{"compound": "CaMnTa2N4", "space_group": "Cmcm", "method": "r²SCAN", "mean atomic volume [Å^3/atom]": 11.4}
{"compound": "beta-HfNBr", "space_group": "R-3m", "method": "r²SCAN", "mean atomic volume [Å^3/atom]": 19.1, "observed": "HfNBr (Pmmn): volume = 21.12 Å³/atom (diffraction)"}